| Compound | Space group | System | measured | Theory | Remark | Result |
|---|---|---|---|---|---|---|
| LiLuO2 | I41/amd | -0.75% biaxial strain in the (110) plane | - | GGA-PBEsol | - | harmonic mean of the directional hole effective masses 0.883 mₑ; strain energy per atom 1.026 meV per atom; average of the two in-plane principal stresses (tension taken as positive) -1.595 GPa |
| LiErS2 | R-3m | - | - | HSE | 4f levels left out | theoretical Eg 2.92 eV |
| cubic intermetallic YCr₂Al₂₀ | Fd3̄m | - | - | r²SCAN | - | average vibrational frequency of the yttrium atoms 126 cm^-1; average vibrational frequency of the chromium atoms 231 cm^-1; average vibrational frequency of the aluminum atoms 244 cm^-1 |
| cubic double perovskite MoCaBa₂O₆ | - | - | volume 14.71 Å³/atom (diffraction) | r²SCAN | - | volume per atom 14.8 Å³/atom |
| rhombohedral intermetallic Mn₃Sn₂ | R3̄m | - | - | r²SCAN | - | principal component of the electric field gradient at the manganese site -3.37 ×10²¹ V/m²; (Vxx − Vyy)/Vzz at the Mn site 0.69; modulus of the manganese nuclear quadrupole coupling e²Qq/h 26.9 MHz; highest NQR transition frequency for Mn 7.49 MHz |
| orthorhombic NiFeO₅P | Pnma | - | - | r2SCAN+U | - | DOS effective mass md* of the conduction band 25 mₑ; electron effective density of states (Nc) at 300 K 3.1e+21 cm⁻³; energy difference from the first conduction band to the next with the same spin 0.00 eV; effective mass of a hole (m*h) 2.3 mₑ; hole density-of-states effective mass 5.1 mₑ; effective density of states at the valence band edge at 300 K 2.9e+20 cm⁻³ |
| rhombohedral Hf₂CTe | R3̄m | - | - | GGA-PBEsol | - | volume per atom 17.3 Å³/atom |
| monoclinic Y₅NiS₄ (yttrium nickel sulfide) | C2/m | - | - | r²SCAN | - | interband imaginary permittivity ε″ at 0.5 eV 62; interband imaginary permittivity ε″ at 0.75 eV 38; interband imaginary permittivity ε″ at 1 eV 23; interband imaginary permittivity ε″ at 1.25 eV 16; interband imaginary permittivity ε″ at 1.5 eV 11; interband imaginary permittivity ε″ at 2 eV 7.5 |